First-principles data

Task: estimate the PET-MAD-S 1.6 (machine-learned potential) result for SrSn4 [I4/mmm] (remark: without LO-TO splitting).
Answer: highest zone-center phonon frequency 150 cm⁻¹

Task: estimate the DFT (r2SCAN) result for Zn3Zr3N [Fd-3m].
Answer: formation energy -0.8 eV per atom

Task: estimate the DFT (r2SCAN) result for Ga4AuSc5 [P4/mmm].
Answer: reflectance (450 nm) 53 %, reflectance (550 nm) 56 %, reflectance (633 nm) 57 % and reflectance (650 nm) 57 %

Q: What does DFT (r2SCAN) give for PdNi4Y2As3 [P-4m2]?
A: The absorption of a small sphere in water (400 to 700 nm) is 19 μm²/μm³ and the absorption of a small sphere in water (700 to 1350 nm) is 6.3 μm²/μm³.

Q: What does DFT (r2SCAN) give for HfNb3Ta2C6 [P3m1]?
A: The resistivity from phonons at 300 K (in the basal plane) is 29.87 μΩ cm, the resistivity from phonons at 300 K (along c) is 35.75 μΩ cm, the electron-phonon coupling constant λ is 0.872 and the electrons' mean free path at 300 K is 3.431 nm.

Task: estimate the DFT (r2SCAN) result for AlF3 [P4/nmm].
Answer: isochoric specific heat at 298 K 0.882 J/(g K)

Task: estimate the r2SCAN+rVV10 with HSE06 band edges result for F on Se's site in MgZnSe2 [Pna21] (site 4a at 0.07 0.62 0.37).
Answer: transition level above valence band (+1/-1) 2.31 eV and transition level below conduction band (+1/-1) 0.81 eV

Q: What does PET-MAD-S 1.6 (machine-learned potential) give for C40 TiSi2 [P6222] (+1% biaxial strain in the (10-10) plane)?
A: The volume is 14 Å³ per atom.
Measurements on unstrained TiSi2 (Fddd) find a volume of 14.14 Å³/atom (diffraction).

Q: What does hybrid DFT (HSE06) give for Ni2SiO5 [C2/m] (remark: the magnetic order is undecided)?
A: The largest atomic moment is 0.90 μB, the magnetisation is 0.27 T and the lead of parallel spins over the best other order is 0.0 meV per magnetic atom.

Task: estimate the DFT (r2SCAN) result for Ba2BN2F [Pnma].
Answer: rms displacement along one axis at 298 K (Ba) 0.106 Å, rms displacement along one axis at 298 K (B) 0.102 Å, rms displacement along one axis at 298 K (N) 0.129 Å and rms displacement along one axis at 298 K (F) 0.120 Å

Q: What does r2SCAN+rVV10 give for C9H10N3O9Sm [P-1]?
A: The elastic constant (C11) is 49.9 GPa, the elastic constant (C12) is 24.8 GPa, the elastic constant (C13) is 23.0 GPa, the elastic constant (C22) is 31.2 GPa, the elastic constant (C23) is 20.4 GPa and the elastic constant (C33) is 37.7 GPa.

Task: estimate the DFT (LDA) result for RuCo2NiAl2 [P3m1] (at 7.5 GPa).
Answer: density of states within about 0.2 eV of the Fermi level 1.056 states/eV per atom, spin polarisation near the Fermi level 6.77 % and largest spin moment on one atom 0.233 μB

Q: What does r2SCAN+rVV10, with independent particles give for V6O11 [P-1]?
A: The film's extinction coefficient k at 193 nm is 1.22 and the film's refractive index n at 193 nm is 2.15.

Q: What does r2SCAN+rVV10 give for chromium(III) selenide (Cr2Se3) [R-3m]?
A: The computed least direct gap is 0.69 eV.

Task: estimate the r2SCAN with HSE06 band edges result for P vacancy in RhPSe [P213] (in the growth that favours it most) (remark: further charges may be stable).
Answer: formation energy with Fermi level at valence band top (charge +1) 1.48 eV, formation energy with Fermi level at valence band top (charge 0) 2.33 eV and formation energy with Fermi level at valence band top (charge -2) 4.98 eV

Task: estimate the r2SCAN shifted to the HSE06 gap result for NaBrF2 [P63/mmc].
Answer: refractive index at long wavelengths 1.59, electronic permittivity 2.54, refractive index at 589 nm 1.62, birefringence at long wavelengths 0.422, birefringence at 589 nm 0.456 and Abbe number 37

Task: estimate the hybrid DFT (HSE06) result for Nb2Ge [I4/mcm].
Answer: formation energy -0.5 eV per atom

Q: What does DFT (r2SCAN) give for PtFe2Mn [I4/mmm]?
A: The mean Bader charge (Mn) is 0.71 e, the mean Bader charge (Fe) is 0.33 e and the mean Bader charge (Pt) is -1.37 e.

Q: What does DFT (r2SCAN) give for Ta2LaSrO3N3 [P1]?
A: The electron Frohlich coupling is 1.66, the electron polaron binding is 115 meV, the electron polaron mass is 0.93 m_e, the hole Frohlich coupling is 2.72, the hole polaron binding is 193 meV and the hole polaron mass is 3.3 m_e.

Task: estimate the r2SCAN+rVV10 result for R32 Ni3Se2(01-12) on P21/c SrBiO3(010) (remark: this method failed a lab check: work of separation).
Answer: work of separation 1.04 J/m²

Q: What does r2SCAN+rVV10 give for Ta2SiO7 [P21]?
A: The computed least direct gap is 3.76 eV.

Q: What does HSE06 + spin-orbit coupling give for In6Ba4O13 [Iba2]?
A: The undoped carriers of each sign (900 K) is 1.3e+15 per cm³.

Q: What does r2SCAN+rVV10 give for BiY2 [I4/mmm]?
A: The permittivity at 633 nm (ε1) is 5.5 and the permittivity at 633 nm (ε2) is 9.3.

Q: What does PBE0 give for CsLi2CeCl6 [R-3]?
A: The net magnetic moment is 0.1 μB per atom.